compound & symmetry & system & experiment & functional & remark & result \\
\hline
Na2Pd(SeO4)2 & P-1 & - & - & r²SCAN & - & C44 12.6 GPa; C55 12.1 GPa; C66 16.5 GPa; C14 -6.5 GPa; C15 9.0 GPa; C16 -4.3 GPa \\
tetragonal Ta4NbGeB2 & I4/mcm, #140 & - & - & r²SCAN & metallic, and in good metals electrons carry most of the heat & bulk/shear modulus ratio 1.48; vl 5.91 km s⁻¹; vt 3.52 km s⁻¹; average acoustic velocity 3.90 km s⁻¹; Debye temperature 479 K; minimal lattice thermal conductivity (k_min) 1.2 W/m-K \\
hexagonal Ba2PtAuAs2 & P-6m2, #187 & - & - & r2SCAN+rVV10 & - & C11 138 GPa; C12 69.9 GPa; C13 33.8 GPa; C33 96.6 GPa; C44 30.8 GPa \\
tetragonal LaCuGa2Al4 & P4/mmm, #123 & cell parameters taken from LaAuGa2Al4 & - & r²SCAN & - & mean distance to the closest neighbouring atom 2.643 angstrom; mean bond length between the Cu site and its 8 nearest neighbours 2.567 angstrom \\
tetragonal Ti2PdCu & P4/mmm, #123 & - & - & r²SCAN & metallic, and in good metals electrons carry most of the heat & bulk/shear modulus ratio 2.72; vl 5.41 km s⁻¹; vt 2.69 km s⁻¹; average acoustic velocity 3.02 km s⁻¹; Debye temperature 366 K; minimal lattice thermal conductivity (k_min) 1.0 W/m-K \\
monoclinic La6Ir2AsSe3 & C2/m, #12 & 193Ir Mössbauer spectroscopy & - & r2SCAN+rVV10 & - & chemical isomer shift of Ir relative to iridium metal 3.79 mm/s \\
α-mercury sulfide & - & H_i, in the growth regime where the defect forms most readily & - & r2SCAN+rVV10 with HSE06 band edges & - & defect formation enthalpy with the Fermi energy at midgap 1.08 eV \\
Rb2WO4 & C2/m & - & - & r²SCAN & without LO-TO splitting & highest-frequency Γ mode without LO–TO splitting 938 1/cm \\
tetragonal YAuGa6 & P4/mmm, #123 & - & - & r²SCAN & - & average volume per atom 19 Å³/atom \\
tetragonal LaTiSb2(101) & P4/nmm, #129 & slab thickness = 11.9 Å & - & HSE06 & doubtful: it includes the strain energy of another functional's geometry & surface energy per unit area 1.0 J/m² \\
Ti3InN (110)/Hf3Si2 (110) junction & - & - & - & r2SCAN+rVV10 & - & work of separation 4.34 J/m²; closest atomic contact across the interface 2.52 angstrom; contact potential difference V_CPD -0.95 eV \\
rhombohedral InGa3N4 & R3m, #160 & - & In0.25Ga0.75N (alloy, P63mc): thermal conductivity = 2.8 W/(m K) (film, 608 nm, 295 K, time-domain thermoreflectance) & PET-MAD-S 1.6 (machine-learned potential) & - & lattice thermal conductivity at 300 K, averaged over x, y and z 75.43 W/m-K; phonon thermal conductivity perpendicular to the c-axis at 300 K 92.13 W/m-K; lattice thermal conductivity κL along c at 300 K 42.04 W/m-K; direction-averaged lattice contribution to the thermal conductivity at 300 K with every element isotopically pure 85.16 W/m-K \\